Simulation summary

According to r2SCAN with spin–orbit coupling, LiNbO3-type PbZnO$_3$ (remark: The undoped crystal's own electrons and holes change the coefficient by 10 μV/K or more up to 10¹⁹ per cm³ at 300 K, up to 10²⁰ at 600 K and up to 10²¹ at 900 K, and the second set's often at heavier doping and lower temperature too. Those values, of which some even have their sign reversed, hang on the gap, and on giving electrons and holes the same relaxation time. r2SCAN usually makes a gap too narrow. HSE06 gives these bands a gap of 1.19 eV) has a thermoelectric power of the undoped crystal at 300 K with density-of-states scattering of -325 μV K⁻¹, a thermoelectric power of the undoped crystal at 600 K with density-of-states scattering of -150 μV K⁻¹ and a thermoelectric power of the undoped crystal at 900 K with density-of-states scattering of -103 μV K⁻¹.
According to DFT-PBEsol, La3Zn2Ga in P4/mmm (-1.5% biaxial strain in the (100) plane) has a lowest optical-branch frequency at the BZ center (negative for an imaginary mode) of 61.07 cm^-1.
At the r2SCAN+U level, Na2ZnCoF6 in P21/c shows a net magnetic moment μ of 0.00 μB per atom.
At the DFT-r2SCAN level, Sr$_3$Al$_2$SnO$_9$ in P-3m1, trigonal shows a Sr root mean square displacement (1D RMSD) at 298 K of 0.081 Å, an Al root mean square displacement (1D RMSD) at 298 K of 0.062 Å, a Sn root mean square displacement (1D RMSD) at 298 K of 0.052 Å and an O root mean square displacement (1D RMSD) at 298 K of 0.088 Å.
According to r2SCAN+rVV10, CH$_3$N$_5$OZn in Pbcm, orthorhombic has a theoretical density of 2.62 g cm⁻³.
At the a Pourbaix diagram (r2SCAN, with tabulated energies of ions and oxides) level, Ca3Sc4O8 in R-3m (pH: 7) shows a Gibbs free energy relative to the stable Pourbaix phases at 1.23 V and pH 7 of 0.78 eV atom⁻¹, a mole fraction of constituent elements other than O and H leached or evolved as gas at 1.23 V, pH 7 of 43 % and a volume ratio of oxygen-containing solid products to the parent phase at pH 7 and 1.23 V of 0.6.
According to DFT-r2SCAN, HfZr5Si4 in P4/m has a shear modulus G of 97 GPa and a Young's modulus E of 237 GPa.
At the r2SCAN+rVV10 level, barium superoxide (Ba(O$_2$)$_2$) in C2/c, monoclinic shows a highest magnetic moment on any atom of 0.42 μB, a magnetisation μ$_{0M}$ of 0.33 T, a magnitude of the spin polarisation P at the Fermi energy of 100 % and an energy change from FM to the most stable non-FM ordering of 8 meV per magnetic atom.
At the r2SCAN+rVV10 level, RhTeI in C2/m shows a 4d-projected electron count per Rh site in the occupied bands of 8.3, a centroid of the occupied Rh 4d PDOS (E$_{VBM}$ = 0) of -2.40 eV, a 5s-projected electron count per Te site in the occupied bands of 1.8, a centroid of the occupied Te 5s PDOS (E$_{VBM}$ = 0) of -11.43 eV, a 5p-projected electron count per Te site in the occupied bands of 4.0 and a centroid of the occupied Te 5p PDOS (E$_{VBM}$ = 0) of -3.17 eV.
At the r2SCAN+rVV10 level, BaLaAgS3 in C2/m shows a Pugh's ratio B/G of 2.11, a longitudinal elastic wave velocity (v$_l$) of 4.28 km/s, a transverse sound velocity of 2.31 km/s, a Debye sound velocity v$_D$ of 2.57 km/s, a θ$_{Debye}$ of 258 K and an amorphous limit of the lattice thermal conductivity of 0.56 W/(m K).
According to DFT-r2SCAN, LiTi$_2$Ta$_6$Nb$_{10}$C$_{15}$S$_6$ in P31m, trigonal has a flatness of the minimum-surface-energy crystal shape of 6.84, a mean surface energy of the equilibrium morphology of 0.63 J m⁻² and a formation energy of a 5 nm nanoparticle of -0.771 eV atom⁻¹.
According to DFT-r2SCAN, SrGa$_4$O$_7$ in Pmn2$_1$, orthorhombic has a square of the largest thickness-shear coupling factor k of 11.0 %, a maximum e$_{31}$,f of 0.53 C m⁻² and a largest piezoelectric energy harvesting (PEH) figure of merit of 2.5 GPa.
At the r2SCAN with HSE06 band edges level, vanadium replacing Li in Li$_4$WO$_5$ in P-1, triclinic (Wyckoff 2i, x = 0.07, y = 0.19, z = 0.7, growth conditions giving the defect its lowest formation energy) (remark: further charges may be stable) shows a formation energy at the VBM for charge state -2 of 9.65 eV, a formation energy at the VBM for charge state -3 of 14.48 eV and a formation energy at the VBM for charge state -4 of 20.06 eV.
According to DFT-r2SCAN, Y$_2$NiCu in Amm2, orthorhombic has a hyperbolic bandwidth of 0.00 eV and a mean interband ε″ (800–2500 nm) of 39.
According to DFT-r2SCAN, ZrFeRhAl in F-43m, cubic has a net magnetic moment μ of 0.00 μB per atom.
According to DFT-HSE06, K$_2$GeOS$_2$ in C2/m, monoclinic has a computed direct band gap of 4.19 eV and a computed band gap including spin-orbit coupling of 4.08 eV.
According to r2SCAN+rVV10, the (10-1) surface of PbTi2O6 in C2/m (remark: about 0.3 eV more on a face of like energy) has a surface semi-local DFT electron affinity (EA) of 6.11 eV and a surface IE (semilocal DFT) of 7.55 eV.
According to MACE-MPA-0 (machine-learned potential), ordered CuIn$_{0.2}$Al$_{0.8}$ in P4/mmm, tetragonal (remark: doubtful: it relaxed to a cell whose proportions differ from the given one's by over 8%) has a lowest optical-branch frequency at the BZ center (negative for an imaginary mode) of 49.32 cm^-1.
At the DFT-r2SCAN level, V$_3$MoS$_6$ in P6$_3$22, hexagonal shows a Pugh's ratio B/G of 1.15, a longitudinal elastic wave velocity (v$_l$) of 6.63 km/s, a transverse sound velocity of 4.21 km/s, a Debye sound velocity v$_D$ of 4.62 km/s, a θ$_{Debye}$ of 544 K and an amorphous limit of the lattice thermal conductivity of 1.3 W/(m K).
According to r2SCAN+DMFT at 600 K with a fixed double counting, FeCo5Ga6 in Immm has a magnetic-ion character at the poorer band edge in DMFT, set to 0 if gapless or if a wide band determines the gap of 0.00 % and a DMFT average long-lived local moment per Fe atom of 0.29 μB.
At the DFT-r2SCAN level, ordered Hf$_{0.5}$Zr$_{0.5}$O$_2$ in P-1, triclinic shows a Hf root mean square displacement (1D RMSD) at 0 K of 0.026 Å, a Zr root mean square displacement (1D RMSD) at 0 K of 0.031 Å and an O root mean square displacement (1D RMSD) at 0 K of 0.053 Å.
According to r2SCAN+rVV10, Au(111) on NiSi2(111) (fluorite structure) has a work of interfacial separation per unit area of 2.27 J m⁻², a work of adhesion (limited to the metal's work of cohesion) of 2.27 J m⁻², a contact angle θ of 31 ° and an interface distance d$_{int}$ of 2.06 Å.
At the rVV10 level, ordered ZrS$_{0.5}$Se$_{1.5}$ in P-1, triclinic (remark: doubtful) shows an effective mass of electrons of 0.41 m_e.
At the DFT-r2SCAN level, Hf2Se3 in C2/m shows a B$_0$ of 76 GPa.